First-principles data

Pb3MgSe4 (space group R-3m, rhombohedral), +1.5% uniaxial strain parallel to [1-100] | r²SCAN | m_h* (harmonic average over directions): 0.178 m₀ | ΔE vs. the undeformed cell: 1.051 meV per atom | uniaxial stress (tension positive): 0.842 GPa
Mn2Pd7Au3 (space group Fmmm, orthorhombic) | r²SCAN | mean atomic volume: 15.5 Å3/atom
MgZn2SSe2 (space group I-4m2, tetragonal), (100)-plane biaxial strain: +3% | r²SCAN | mean atomic volume: 23.6 Å3/atom
ordered inverse spinel Mg2MnO4, 600 K | r2SCAN+U | phononic part of the thermal conductivity: 11 W/m-K | lattice thermal conductivity without isotope scattering: 11 W/m-K | lattice thermal conductivity of a polycrystal with 100 nm grains: 7.3 W/m-K | phonon thermal diffusivity: 3.1 mm²/s | isochoric volumetric heat capacity: 3.68 MJ/(m³ K) | heat-capacity-weighted anharmonic phonon linewidth as a percentage of frequency: 1.6
ordered Sr0.5Ca0.5Ge (space group Pmc2_1, orthorhombic) | r²SCAN | mean interband ε″ (800–2500 nm): 8.2
Hf2PdAs4 (space group P-4m2) | PET-MAD-S 1.6 (machine-learned potential) | G_VRH: 48.63 GPa | polycrystalline Young's modulus (Hill): 128.8 GPa | single-crystal elastic constant C11: 182.4 GPa | single-crystal elastic constant C12: 87.48 GPa | single-crystal elastic constant C13: 100.7 GPa | single-crystal elastic constant C33: 158.6 GPa
Zr3Zn5 (space group Cmcm, orthorhombic) | r²SCAN | average QTAIM charge of Zr: 1.41 e | average QTAIM charge of Zn: -0.84 e
VRh5Zn4 (space group P4/mmm, tetragonal) | r²SCAN | unscreened plasma energy of the conduction electrons: 4.64 eV | smallest principal Drude plasma energy ħω_p: 3.56 eV | Q_LSP (−ε′/ε″) at 633 nm: 0.08 | absorptance averaged over the solar spectrum in the opaque limit: 39 % | T_lum (film thickness 10 nm): 22 % | bandwidth of hyperbolic dispersion: 0.00 eV
Np0.267Hf0.733N (space group Fm-3m, cubic), chemically disordered alloy | r²SCAN | avg. NN spacing (Hf–N): 2.29 Å | avg. NN spacing (Np–N): 2.40 Å
Si21.6Al19.1O34.4N24.9 glass | r2SCAN+rVV10 (remark: a learned potential made the glass) | density: 2.915 g/cc | Young's modulus E: 166.396 GPa | average cation coordination number: 4.117 | average bond distance: 1.762 Å | formation energy E_f: -2.200 eV atom⁻¹
Mg2Ti (space group P-3m1, trigonal) | r²SCAN | G: 29.4 GPa | elastic modulus: 75.5 GPa | Poisson ratio (ν): 0.28 | density: 2.62 g/cc | modulus of hydrostatic compression: 57.3 GPa | universal anisotropy index A^U: 1.6
rutile TaO2 (space group P42/mnm) | HSE | theoretical band gap: 0.00 eV; vs observed: TaO2 (P42/mnm): band gap 0.3 eV (film, spectroscopic ellipsometry)
Mn2GeSe4 (space group Cmmm, orthorhombic) | GGA-PBEsol (remark: not the ground state) | bulk modulus K: 54 GPa
CaMg2Bi2 (space group P-3m1, trigonal) | BEEF-vdW | mean atomic volume: 31.5 Å3/atom; vs observed: volume 29.76 Å³/atom (diffraction)
LuPd3 (space group Pm-3m, cubic) | r²SCAN | EFG tensor eigenvalue V_zz for Lu: 0.00 ×10²¹ V/m² | EFG tensor eigenvalue V_zz for Pd: -9.03 ×10²¹ V/m² | (V_xx − V_yy)/V_zz at the Pd site: 0.00 | abs(C_Q) for Pd: 144 MHz | highest zero-field quadrupole resonance frequency of the Pd nuclei: 43.3 MHz
HfTi4N4 (space group I4/m, tetragonal) | r²SCAN | bulk modulus K: 247 GPa
IrCu4Ag (space group P3m1, trigonal), +1% uniaxial strain parallel to [11-20] | GGA-PBEsol | theoretical band gap: 0.00 eV
Ho2Co7B3 (space group P6/mmm) | r²SCAN | energy above hull (E_hull): 30 meV per atom | density: 9.42 g/cc | M_tot (excl. 4f): 5.66 μB per formula unit
Fm-3m K2Pt(110) on Ia-3 Y2O3(110) | r2SCAN+rVV10 with HSE06 band edges | valence band offset (K2Pt relative to Y2O3): 2.11 eV | conduction band offset (K2Pt relative to Y2O3): -1.74 eV
Lu2ZrO5 (space group Cmcm, orthorhombic), temperature: 300, grain: 20, mass of: Lu, mass: 27.0 | Boltzmann equation in r2SCAN, with Lu's mass set to 27 | r2SCAN Boltzmann-transport lattice thermal conductivity κ_lat at 300 K, averaged over x, y and z, with the mass of one element artificially changed: 13.32 W/m-K | lattice thermal conductivity along the most conductive direction at 300 K (BTE, r2SCAN, atomic mass of one element changed): 15.50 W/m-K | smallest principal component of the lattice thermal conductivity tensor at 300 K from the Boltzmann transport equation with r²SCAN and a modified mass for one element: 9.68 W/m-K | lattice thermal conductivity anisotropy κ_max/κ_min at 300 K with one element's mass changed (BTE, r2SCAN): 1.60 | κ_lat (avg., isotopically pure, 300 K, r2SCAN-BTE, mass of one element modified): 13.42 W/m-K | mean relative phonon linewidth at 300 K (BTE, r2SCAN, one element's mass changed): 1.43 %
TiPt3 in contact with GaN(0001) | r²SCAN | interface energy E_int: 1.18 J m-2
ZnNi2In (space group Pmm2, orthorhombic), in the unit cell of ZnPt2In | HSE | DOS within ~0.2 eV of E_F: 0.367 states/eV per atom | average Fermi velocity: 8.031 10⁵ m/s
In2GaF5 (space group P4/mmm, tetragonal) | r²SCAN | mean Bader atomic volume of indium: 28.7 Å³ | mean Bader atomic volume of gallium: 6.4 Å³ | mean Bader atomic volume of fluorine: 14.9 Å³
CuSeO4 (space group C2/c, monoclinic) | r2SCAN+U | E_f: -0.79 eV atom⁻¹; vs observed: CuSeO4 (phase not stated): formation enthalpy -114.36 kcal/mol (298 K)